When NiTe (imgreite, P63/mmc, 4 atoms per cell, synthetic) is measured, the unit cell volume is 73.06 Å³, or 18.27 Å³ per atom. When V3Al (D03 (pseudo-Heusler), Fm-3m, 16 atoms per cell, synchrotron x-ray diffraction) is measured, the unit cell volume is 231.9 Å³, or 14.50 Å³ per atom. When SiC (α, hexagonal, P63mc, Z = 6, 300 K) is measured, the unit cell volume is 124.1 Å³, or 10.34 Å³ per atom. Researchers measured C2IO (P43212, Z = 16, diffraction) and found that its unit cell volume is 1409 Å³, or 22.02 Å³ per atom.